Computed values

PBE0 run on α-CaSiN2 finished: mean atomic volume = 12.1 Å³/atom [measured: volume 12.11 Å³/atom (150 K, diffraction)]
rVV10 run on ordered SiSbTe0.5Se2.5 [P1, no. 1] finished: mean atomic volume = 28.3 Å³/atom
GGA-PBEsol run on WYF6 [Fm-3m, no. 225] finished: mean atomic volume = 18.4 Å³/atom
PET-OMAD-S (machine-learned potential) run on Zn4S3Te [R3m], -1.5% uniaxial strain along [0001] finished: mean atomic volume = 21.1 Å³/atom
r²SCAN run on K3MnCr2S6 [C2/m] finished: mean atomic volume = 20.7 Å³/atom
r²SCAN run on CuSnTeO6 [C2/c] finished: mean atomic volume = 11.8 Å³/atom
HSEsol run on natisite-type TiLi2GeO5 finished: mean atomic volume = 10.5 Å³/atom
r²SCAN run on Ce4Mo4Al7C3 [P-1] finished: mean atomic volume = 17.3 Å³/atom